DFT-r2SCAN predicts that Pr<sub>4</sub>Rh<sub>7</sub>Sb<sub>6</sub> [Im-3m] has a B<sub>0</sub> of 119 GPa.

r2SCAN+U+rVV10 gives Cs3TlMn2Cl8 [P-3m1] a hole effective mass in the ab plane of 6.6 mₑ and a m*<sub>h</sub>,∥c of 15 mₑ.

DFT-r2SCAN predicts that Cs<sub>2</sub>ScPu<sub>3</sub>O<sub>12</sub> [R-3m] has a nearest-neighbour Pu–O distance of 1.90 angstrom, a nearest-neighbour Sc–O distance of 2.09 angstrom and a nearest-neighbour Cs–O distance of 3.35 angstrom.

DFT-r2SCAN gives the (100) surface of β-PaH3 [Pm-3n] (ending in half a plane of H over Pa and, on the other side, ending in half a plane of H over 2 H and Pa3H4) a mean surface excess energy per unit area of 1.17 J m⁻² and a directionally averaged mean tensile surface stress f of 0.7 N/m.

r2SCAN+rVV10 with HSE06 band edges gives a P interstitial in ordered InAs<sub>0.75</sub>P<sub>0.25</sub> [P-43m] (at the allowed chemical potentials that minimize its formation energy) a formation energy with the Fermi level at midgap of 2.51 eV.

DFT-HSE06 gives Zn<sub>4</sub>SSePo<sub>2</sub> [I-42m] (under uniaxial strain of +2% in the [110] direction) a calculated minimum direct band gap of 0.905 eV.

r2SCAN with spin–orbit coupling gives electrons in MgTiNi<sub>2</sub>Sb<sub>2</sub> [I-42d] (remark: The undoped crystal's own electrons and holes change the coefficient by 10 μV/K or more up to 10¹⁹ per cm³ at 600 K and up to 10²⁰ at 900 K, and the second set's often at heavier doping and lower temperature too. Those values, of which some even have their sign reversed, hang on the gap, and on giving electrons and holes the same relaxation time. HSE06 gives these bands a gap of 0.54 eV) a peak relaxation-time-normalized power factor at 300 K of 12 ×10¹⁰ W/(m K² s), a peak relaxation-time-normalized power factor at 600 K of 32 ×10¹⁰ W/(m K² s) and a peak relaxation-time-normalized power factor at 900 K of 50 ×10¹⁰ W/(m K² s).

DFT-r2SCAN gives LiSc<sub>2</sub>Al<sub>5</sub> [I4/mmm] (spin-orbit: if heavy) an electrical resistivity due to phonon scattering at 300 K in the direction of highest conductivity (r²SCAN plus any spin-orbit coupling correction) of 11.25 uOhm cm, a ratio of worst-direction to best-direction resistivity in r2SCAN, after any SOC correction of 1.18, a r2SCAN Ziman electron-phonon resistivity at 77 K, SOC-corrected where applicable of 1.10 uOhm cm, a relative increase in electron-phonon resistivity with temperature at 300 K in r²SCAN (spin-orbit correction included, if any) of 0.402 % per K, a Drude momentum relaxation time of electrons at 300 K in r2SCAN, with any spin-orbit coupling correction included of 18.7 fs and an ω<sub>p</sub> (r2SCAN + SOC correction, if any) of 4.56 eV.

DFT-r2SCAN gives Tl2AcPu3O12 [R-3m] a mean phonon frequency ⟨ω⟩ for Tl atoms of 41 cm⁻¹, a mean phonon frequency ⟨ω⟩ for Ac atoms of 83 cm⁻¹, a mean phonon frequency ⟨ω⟩ for Pu atoms of 161 cm⁻¹ and a mean phonon frequency ⟨ω⟩ for O atoms of 358 cm⁻¹.

DFT-r2SCAN gives BaCu<sub>2</sub>S<sub>2</sub> [I4<sub>1</sub>/amd] (biaxially strained by -3% in the (001) plane, cell otherwise fixed) (remark: without LO-TO splitting) a highest-frequency Γ mode without LO–TO splitting of 404 cm⁻¹.

r2SCAN+U gives Ca3Mn2W2O12 [P1] an E(VB) − E(VB−1) in the spin channel of the valence-band maximum of 0.04 eV.

DFT-r2SCAN gives Lu<sub>3</sub>(SeO<sub>3</sub>)<sub>4</sub>F [P6<sub>3</sub>] a heat of formation of -2.17 eV/atom.

DFT-r2SCAN predicts that RbTiTe<sub>2</sub> [R-3m] (remark: the magnetic order is undecided) has a maximum local magnetic moment of 0.99 Bohr magnetons, a saturation magnetization of 0.09 T and an absolute spin polarisation at the Fermi level of 100 %.

r2SCAN+rVV10 with HSE06 band edges predicts that a Fd-3m C(100)/P6<sub>3</sub>/mmc AgAlO<sub>2</sub>(11-20) heterostructure has a VBO (C relative to AgAlO<sub>2</sub>) of 0.91 eV and a CBO (C relative to AgAlO<sub>2</sub>) of 3.34 eV.

PBE0 gives a C atom occupying an Al lattice site neighboring a Ca atom occupying an Al lattice site in α-Al<sub>2</sub>O<sub>3</sub> (remark: the host may rearrange around C_Al–Ca_Al(+2)) an E(3+/2+) - E<sub>VBM</sub> of 0.50 eV and an E(2+/+) - E<sub>VBM</sub> of 1.04 eV.

HSE06 with spin–orbit coupling gives ordered CdTe<sub>0.75</sub>Se<sub>0.25</sub> [R3m] a ratio of electrical conductivity to relaxation time at 600 K without doping of 0.00036 ×10¹⁸ per Ω m s and a ratio of electrical conductivity to relaxation time at 900 K without doping of 0.012 ×10¹⁸ per Ω m s.

DFT-r2SCAN predicts that YRu<sub>2</sub>RhB [P4/mmm] has a mean imaginary part of the interband dielectric function from 800 to 2500 nm of 26.

DFT (LDA) predicts that Hf<sub>4</sub>RuRh<sub>3</sub> [Amm2] (remark: doubtful: it includes the strain energy of another functional's geometry) has a heat of formation of -0.85 eV/atom.

DFT-r2SCAN predicts that La12Ni5Al [Immm] has a mean atoms-in-molecules (AIM) basin volume for La of 29.5 Å³, a mean atoms-in-molecules (AIM) basin volume for Ni of 23.9 Å³ and a mean atoms-in-molecules (AIM) basin volume for Al of 42.1 Å³.

DFT-r2SCAN gives Rb2AgPdF6 [Fm-3m] an unscreened Drude plasma energy of 1.96 eV, a lowest plasmon excitation energy of 1.26 eV, a transparency window width above the plasmon energy of 0.00 eV, a solar-weighted absorptance of an optically thick sample of 73 %, a daylight transmission at 10 nm thickness of 66 % and a mean imaginary part of the interband dielectric function from 800 to 2500 nm of 1.8.

DFT-r2SCAN predicts that GeZrF6 [Cmme] (remark: doubtful) has a m<sub>h</sub>* (harmonic average over directions) of 1.490 mₑ.

r2SCAN+rVV10 with HSE06 band edges gives an O-on-Se substitution in BiAl₂Se₄ [P4/nnc, #126] a number of unpaired electrons in the +1 charge state of 1 and a number of unpaired electrons in the 0 charge state of 0.00.

r2SCAN+rVV10 gives BaZrN<sub>2</sub> [P4/nmm] a highest AO figure of merit for longitudinal acoustic waves of 18.06 10⁻¹⁵ s³/kg, a largest Brillouin scattering figure of merit n⁷p²/ρv of 206.5 10⁻⁹ m² s/kg, a pressure coefficient of the mean refractive index of 5.18 10⁻³ per GPa and a maximum stress-optic coefficient of 22.1 per TPa.

DFT-r2SCAN gives hexagonal WC [P-6m2] a Re(ε) at 633 nm of 19 and an imaginary relative permittivity (2nk) at 633 nm of 10.

DFT-r2SCAN gives Ca<sub>2</sub>Pd<sub>3</sub>Sn [R-3m] an average volume per atom of 20.3 A^3/atom.

r2SCAN+rVV10 shifted to the HSE06 gap gives β-SnS a long-wavelength refractive index of 3.99, an electronic part of the relative permittivity (ε<sub>el</sub>) of 15.9, a refractive index n (λ = 589 nm) of 5.16, a long-wavelength Δn of 0.861, a refractive-index anisotropy at 589 nm of 1.239 and a threshold energy for direct absorption of 1 per micrometer of 1.17 eV. As measured, SnS (Pnma) has an electronic permittivity of 14 (single crystal, along c, 300 K, oscillator fit to polarised far-infrared reflectivity). As measured, SnS (orthorhombic) has a refractive index of 3.6 (single crystal, infrared, extrapolated to zero wavelength, excluding lattice and free-carrier parts, infrared reflection).

DFT-r2SCAN predicts that MgSi<sub>2</sub>C<sub>2</sub> [P-6m2] has a net magnetization of 0.00 μB/atom.

r2SCAN+rVV10 gives Eu2AsI [R-3m] a Re(ε) at 633 nm of 7.1 and an imaginary relative permittivity (2nk) at 633 nm of 2.8.

DFT-r2SCAN predicts that CsLi<sub>2</sub>(OH)<sub>3</sub> [P2<sub>1</sub>/m] has a zz component of the Cs electric-field-gradient tensor in its principal axis system of 2.74 ×10²¹ V/m², a cesium electric field gradient (EFG) asymmetry parameter of 0.98, a Cs quadrupolar coupling magnitude of 0.227 MHz, a highest ν<sub>NQR</sub>(Cs) of 0.044 MHz, a zz component of the Li electric-field-gradient tensor in its principal axis system of -0.136 ×10²¹ V/m² and a lithium electric field gradient (EFG) asymmetry parameter of 0.99.

r2SCAN+rVV10 gives P3221 SiO2(10-10) on R-3m Sr3P2O8(0001) a minimum distance across the interface d<sub>min</sub> of 1.72 angstrom.

r2SCAN+rVV10 gives RhIrTe<sub>4</sub> [P2/m] a ⟨q<sub>Bader</sub>⟩(Rh) of -0.22 e, a ⟨q<sub>Bader</sub>⟩(Ir) of -0.41 e and a ⟨q<sub>Bader</sub>⟩(Te) of 0.16 e.

r2SCAN+rVV10 gives lizardite (Mg<sub>3</sub>Si<sub>2</sub>O<sub>5</sub>(OH)<sub>4</sub>) [P31m] (calculated at 300 K) a κ<sub>L</sub>,c of 3.6 W/mK. Measurements on Mg3Si2O5(OH)4 (P31m) find a thermal conductivity of 2.33 W/(m K) (lizardite, 298 K).